DFT results

trigonal barium disilicide (BaSi2) (P-3m1, no. 164), at a pressure of 1 GPa by DFT (PBEsol) -> min. optical phonon freq. at Γ (imag. as negative) 149.0 1/cm, linear CTE α_avg (300 K) 9.636 10⁻⁶/K, in-plane (⊥ c) coefficient of linear thermal expansion at 300 K 11.55 10⁻⁶/K, CTE ∥ c at 300 K 5.806 10⁻⁶/K, mean Gruneisen parameter ⟨γ⟩ (300 K) 1.117, Cp at 300 K 69.36 J/(mol K) [experiment: BaSi2 (Pnma) at ambient pressure: linear thermal expansion coefficient = 8.4 10⁻⁶/K (300 to 1373 K), linear thermal expansion coefficient = 8.2 10⁻⁶/K (293 to 923 K)]
CsCl-type LiHg (Pm-3m, no. 221) by DFT (PBEsol) -> linear CTE α_avg (300 K) 36.04 10⁻⁶/K, mean Gruneisen parameter ⟨γ⟩ (300 K) 1.926, Cp at 300 K 49.16 J/(mol K), S at 298.15 K 79.14 J/(mol K)
Sc2FeCoGa4 (Pm) by r2SCAN meta-GGA -> E_above_hull 90 meV atom⁻¹, cohesive energy per atom 4.05 eV per atom, N(EF) 0.43 per eV per atom, unrenormalised electronic heat capacity coefficient 8.08 mJ/(mol K²), volumetric mass density 6.38 g/cm³
rhombohedral Ca2LaZn2Si2 (R-3m, no. 166) by r2SCAN+rVV10 -> E_above_hull 53 meV atom⁻¹, cohesive energy per atom 3.63 eV per atom, N(EF) 0.53 per eV per atom, unrenormalised electronic heat capacity coefficient 8.68 mJ/(mol K²), volumetric mass density 3.79 g/cm³
LaNi2Au3 (P6/mmm) by r2SCAN meta-GGA -> E_above_hull 130 meV atom⁻¹, cohesive energy per atom 4.30 eV per atom, N(EF) 0.30 per eV per atom, unrenormalised electronic heat capacity coefficient 4.20 mJ/(mol K²), volumetric mass density 12.95 g/cm³, energy of formation including the spin-orbit interaction -0.418 eV per atom
cubic Y4Co7Sn6 (Im-3m, no. 229) by r2SCAN meta-GGA -> E_above_hull 144 meV atom⁻¹, cohesive energy per atom 4.35 eV per atom, N(EF) 0.40 per eV per atom, unrenormalised electronic heat capacity coefficient 16.1 mJ/(mol K²), volumetric mass density 7.68 g/cm³, energy of formation including the spin-orbit interaction -0.284 eV per atom
monoclinic NaNiMnSe3 (P21/m, no. 11) by r2SCAN meta-GGA -> E_above_hull 72 meV atom⁻¹, cohesive energy per atom 3.50 eV per atom, N(EF) 0.38 per eV per atom, unrenormalised electronic heat capacity coefficient 5.34 mJ/(mol K²), volumetric mass density 4.91 g/cm³
ZnSnF6 (R-3) by r2SCAN meta-GGA -> phonon entropy at 50 K 16.8 J/(mol K), phonon entropy at 100 K 57.6 J/(mol K), phonon entropy at 200 K 136.8 J/(mol K), phonon entropy at 298 K 198.4 J/(mol K), phonon entropy at 600 K 324.8 J/(mol K), phonon entropy at 1000 K 423.2 J/(mol K)
rhombohedral GaTi3VSe8 (R3m, no. 160) by r2SCAN meta-GGA -> E_above_hull 0.0 meV atom⁻¹, cohesive energy per atom 4.39 eV per atom, N(EF) 0.19 per eV per atom, unrenormalised electronic heat capacity coefficient 5.9 mJ/(mol K²), volumetric mass density 5.23 g/cm³
trigonal BaGeTeO6 (P-31c, no. 163) by r2SCAN meta-GGA -> phonon entropy at 50 K 16.2 J/(mol K), phonon entropy at 100 K 48.6 J/(mol K), phonon entropy at 200 K 115.2 J/(mol K), phonon entropy at 298 K 173.7 J/(mol K), phonon entropy at 600 K 305.1 J/(mol K), phonon entropy at 1000 K 413.1 J/(mol K)
EuCdB5O10 (P21/c) by r2SCAN meta-GGA -> constant-volume heat capacity (Cv, 50 K) 32 J/(mol K), constant-volume heat capacity (Cv, 100 K) 83 J/(mol K), constant-volume heat capacity (Cv, 200 K) 168 J/(mol K), constant-volume heat capacity (Cv, 298 K) 236 J/(mol K), constant-volume heat capacity (Cv, 600 K) 345 J/(mol K), constant-volume heat capacity (Cv, 1000 K) 391 J/(mol K)
orthorhombic Zr6NbIn5 (Cmmm, no. 65) by r2SCAN meta-GGA -> E_above_hull 32 meV atom⁻¹, cohesive energy per atom 4.73 eV per atom, N(EF) 0.64 per eV per atom, unrenormalised electronic heat capacity coefficient 18.0 mJ/(mol K²), volumetric mass density 7.73 g/cm³
orthorhombic YRuZn (Imma, no. 74) by r2SCAN meta-GGA -> E_above_hull 2 meV atom⁻¹, cohesive energy per atom 4.35 eV per atom, N(EF) 0.62 per eV per atom, unrenormalised electronic heat capacity coefficient 4.38 mJ/(mol K²), volumetric mass density 7.91 g/cm³
cubic Pd4Al7In (P-43m, no. 215) by DFT (PBEsol) -> linear CTE α_avg (300 K) 10.08 10⁻⁶/K, mean Gruneisen parameter ⟨γ⟩ (300 K) 1.591, Cp at 300 K 283.6 J/(mol K), S at 298.15 K 368.3 J/(mol K)
orthorhombic TaVW3 (Cmcm, no. 63) by r2SCAN meta-GGA -> E_above_hull 46 meV atom⁻¹, cohesive energy per atom 7.38 eV per atom, N(EF) 0.51 per eV per atom, unrenormalised electronic heat capacity coefficient 6.00 mJ/(mol K²), volumetric mass density 16.6 g/cm³, energy of formation including the spin-orbit interaction -0.065 eV per atom
trigonal Cs2CuRuCl6 (P-3m1, no. 164) by r2SCAN+rVV10 -> E_above_hull 8 meV atom⁻¹, cohesive energy per atom 3.49 eV per atom, N(EF) 0.18 per eV per atom, unrenormalised electronic heat capacity coefficient 4.2 mJ/(mol K²), volumetric mass density 4.16 g/cm³
HoCu4Cd (F-43m) by r2SCAN meta-GGA -> E_above_hull 0.0 meV atom⁻¹, N(EF) 0.43 per eV per atom, unrenormalised electronic heat capacity coefficient 6.12 mJ/(mol K²), volumetric mass density 9.77 g/cm³
melonite (nickel ditelluride) (NiTe2) by PBEsol+DMFT -> Sommerfeld coefficient 4.089 mJ/(mol K²) [experiment: Sommerfeld coefficient = 5.7 mJ/(mol K²) (at low temperatures, from the heat capacity, on a single crystal)]
trigonal Na3AmSb2 (P-3m1, no. 164) by r2SCAN+rVV10 -> E_above_hull 46 meV atom⁻¹, cohesive energy per atom 2.60 eV per atom, N(EF) 0.45 per eV per atom, unrenormalised electronic heat capacity coefficient 6.36 mJ/(mol K²), volumetric mass density 5.66 g/cm³, energy of formation including the spin-orbit interaction -0.674 eV per atom
BaSbBr (P21/m) by r2SCAN+rVV10 -> phonon entropy at 50 K 24.6 J/(mol K), phonon entropy at 100 K 62.4 J/(mol K), phonon entropy at 200 K 110.1 J/(mol K), phonon entropy at 298 K 139.2 J/(mol K), phonon entropy at 600 K 191.1 J/(mol K), phonon entropy at 1000 K 229.2 J/(mol K)
monoclinic CaWN3 (C2/m, no. 12) by r2SCAN, harmonic, at constant volume -> isochoric heat capacity at 298 K from r2SCAN harmonic lattice dynamics 91.0 J/(mol K)
monoclinic Ca6Au2S (P21/c, no. 14) by r2SCAN meta-GGA -> E_above_hull 82 meV atom⁻¹, cohesive energy per atom 3.39 eV per atom, N(EF) 0.64 per eV per atom, unrenormalised electronic heat capacity coefficient 13.68 mJ/(mol K²), volumetric mass density 4.02 g/cm³, energy of formation including the spin-orbit interaction -0.918 eV per atom
hexagonal Mn2IrN (P-6m2, no. 187) by PBEsol+DMFT -> Sommerfeld coefficient 17.040 mJ/(mol K²)
orthorhombic BiSc2RuO8 (Cmmm, no. 65) by r2SCAN meta-GGA -> constant-volume heat capacity (Cv, 50 K) 26 J/(mol K), constant-volume heat capacity (Cv, 100 K) 85 J/(mol K), constant-volume heat capacity (Cv, 200 K) 180 J/(mol K), constant-volume heat capacity (Cv, 298 K) 229 J/(mol K), constant-volume heat capacity (Cv, 600 K) 278 J/(mol K), constant-volume heat capacity (Cv, 1000 K) 292 J/(mol K)